First-principles data

Calculations on ZnSr2BaO4 (Cmcm) with r2SCAN yield a Pugh's ductility index (B/G) of 1.89, a longitudinal wave speed c_L of 5.29 km/s, a shear sound velocity of 2.95 km/s, a Debye-averaged speed of sound of 3.28 km/s, a θ_Debye of 382 K and a glass limit of κ_lat of 0.95 W/(m·K).
With r2SCAN with HSE06 band edges, we obtain for Al vacancy in defect chalcopyrite HgAl2Se4 (I-4) (site 2b at 0 0 0.5, in the growth that favours it most) (remark: further charges may be stable) a formation energy (E_F = E_g/2) of 2.49 eV.
With r2SCAN+rVV10, we obtain for C16H14O5 (P-1) a formation enthalpy of -0.23 eV atom⁻¹.
Calculations on cubic perovskite SnCsCl3 with AFQMC on the volume (with the RPA's size correction and r2SCAN+rVV10's curve) yield an AFQMC equilibrium volume of 33.88 Å³ per atom and a bulk modulus from auxiliary-field quantum Monte Carlo of 28 GPa. As measured, it has a volume of 33.35 Å³/atom (diffraction).
With HSE06 + SOC, we obtain for electron carriers in NiZr2P2 (P6_3/mmc) a S at carrier concentration 1e+18 cm⁻³ and T = 300 K of -7 μV/K, a S at carrier concentration 1e+19 cm⁻³ and T = 300 K of -7 μV/K, a S at carrier concentration 1e+20 cm⁻³ and T = 300 K of -8 μV/K and a S at carrier concentration 1e+21 cm⁻³ and T = 300 K of -18 μV/K.
With r2SCAN+rVV10, we obtain for SnCaSr2Se4 (P2/m) a mean force-constant self-term for Sr of 80 N/m, a mean force-constant self-term for Ca of 68 N/m, a mean force-constant self-term for Sn of 51 N/m and a mean force-constant self-term for Se of 70 N/m.
Calculations on Mo3Na2Te3O16 (C2) with r2SCAN (remark: without LO-TO splitting) yield a top zone-centre optical mode of 945 1/cm.
With r2SCAN, we obtain for Ta6W (C2/m) a ρ × λ (worst axis) of 8.88 ×10⁻¹⁶ Ω m².
With r2SCAN, we obtain for NiNdSi2 (Cmcm) a formation enthalpy of -0.85 eV atom⁻¹.
Calculations on SnNiLa (Pnma) with r2SCAN yield a √⟨u²⟩ per Cartesian component for La at 298 K of 0.093 Å, a √⟨u²⟩ per Cartesian component for Ni at 298 K of 0.112 Å and a √⟨u²⟩ per Cartesian component for Sn at 298 K of 0.089 Å.
With r2SCAN, we obtain for Y6ScZr3Pt6 (P312) a density ρ of 9.46 g/cm3, a cohesive energy of 6.02 eV atom⁻¹ and an electronic DOS g(E_F) of 1.062 per eV per atom.
Calculations on Ni5GdSi3 (Pnma) with r2SCAN yield a shortest Ni–Si bond length of 2.24 Å and a shortest Gd–Si bond length of 2.92 Å.
Calculations on Al3Cu2NiTi2Sc (Amm2) with r2SCAN yield a formation enthalpy of -0.45 eV atom⁻¹.
Calculations on Ta4OTe9I4 (C2/c) with r2SCAN+rVV10 yield an energy separation between the two highest valence bands of 0.00 eV.
Calculations on ZnNdB5O10 (P2_1/c) with r2SCAN yield an effective mass m_n* for electrons 17° away from the c axis of 0.68 m0, a m_e* along b of 0.79 m0 and a conduction-band effective mass 17° off the bc-plane normal of 0.95 m0.
With r2SCAN+U shifted to the HSE06 gap, we obtain for Ni2CuGe4O12 (P-1) a calculated energy difference ΔE (absorption onset minus band gap) of 0.04 eV, a photon energy at which the direct absorption coefficient reaches 10 μm⁻¹ of 1.21 eV, a direct-transition absorption coefficient α(589 nm) of 9.6 per μm and an ideal PCE at 0.5 μm absorber thickness (direct transitions only) of 31.5 %.
Calculations on Al5Au2La (Immm) with r2SCAN yield a ρ × λ (worst axis) of 22.9 ×10⁻¹⁶ Ω m².
With r2SCAN, we obtain for Pd5AlGe (P4/mmm) a zz component of the Al electric-field-gradient tensor in its principal axis system of -0.50 ×10²¹ V/m², an Al quadrupolar asymmetry parameter η_Q of 0.00, an Al NQCC (absolute value) of 1.78 MHz, a highest Al NQR frequency of 0.533 MHz, a zz component of the Ge electric-field-gradient tensor in its principal axis system of -1.10 ×10²¹ V/m² and a Ge quadrupolar asymmetry parameter η_Q of 0.00.
With r2SCAN+rVV10, we obtain for rhombohedral Al2O3(0001) with a monoclinic TiS3(001) overlayer, fit 4 a W_sep of 0.554 J/m2, a shortest film–substrate distance of 2.58 Å and an interfacial dipole energy of -0.897 eV.
Calculations on Zn2HgCdTe4 (Pm) with GLLB-SC yield a direction-averaged hole mass m_h (harmonic mean) of 0.158 m0.
Calculations on Sc7AlN8 (I4/mmm) with SevenNet-l3i5+D3(BJ) (machine-learned potential) yield a formation enthalpy of -1.98 eV atom⁻¹.
Calculations on Cm AlGa3N4(010) [wurtzite (11-20)] on Cmc21 Zn2PN3(100) with r2SCAN+rVV10 yield a W_sep of 3.83 J/m2, a shortest film–substrate distance of 1.94 Å and an interfacial dipole energy of 0.903 eV.
Calculations on holes in Cd3BeS4 (I-42m) with HSE06 + SOC yield a S at carrier concentration 1e+18 cm⁻³ and T = 300 K of 549 μV/K, a S at carrier concentration 1e+19 cm⁻³ and T = 300 K of 356 μV/K, a S at carrier concentration 1e+20 cm⁻³ and T = 300 K of 190 μV/K and a S at carrier concentration 1e+21 cm⁻³ and T = 300 K of 80 μV/K.
Calculations on Ag2Mg2Ba (I4/mmm) with LDA yield a softest optical mode frequency at q = 0 (negative if unstable) of 88.16 1/cm.
With r2SCAN+rVV10, we obtain for Pb2Cs3Cl7 (I4/mmm) an effective mass of electrons in the (001) plane of 0.28 m0 and an electron effective mass along c of 6.6 m0.
With rev-vdW-DF2, we obtain for AsS (Cmc2_1) a calculated bandgap energy of 0.00 eV. When AsS (P21/c) is measured, the band gap is 2.4 eV (single crystal, photoconductivity threshold).
With r2SCAN, we obtain for AlPd9Ti2 (P4/mmm) a CIE L* of 85, an a* value of 1, a CIELAB b* of 3 and a CIE 1976 a,b chroma of 3.
Calculations on PdCaBaSi3 (Fmmm) with r2SCAN yield a Ba 5d partial density of states at the Fermi level per eV per Ba atom of 0.40, a Ca 3d partial density of states at the Fermi level per eV per Ca atom of 0.36, a Pd 4d partial density of states at the Fermi level per eV per Pd atom of 0.27 and a Si 3p partial density of states at the Fermi level per eV per Si atom of 0.47.
Calculations on HfGeSi2O8 (P3) with PET-OMAD-S (machine-learned potential) yield a softest optical mode frequency at q = 0 (negative if unstable) of -41.15 1/cm.
With r2SCAN, we obtain for IrRhZrY (P4mm) an unscreened free-carrier plasma energy ħω_p of 5.13 eV, a lowest unscreened intraband plasma energy over electric-field directions of 4.82 eV, a lowest plasmon energy of 11.53 eV, a LSPR quality factor −ε′/ε″ (λ = 633 nm) of 0.06, an α_s (opaque sample) of 44 % and a daylight transmittance of a 10 nm film of 34 %.
With MACE-MPA-0 (machine-learned potential), we obtain for Ta2YLaO8 (C2) an incompressibility of 138 GPa.
With PBEsol, we obtain for MoWGe4 (Cmmm) (at 9 GPa) a calculated bandgap energy of 0.00 eV.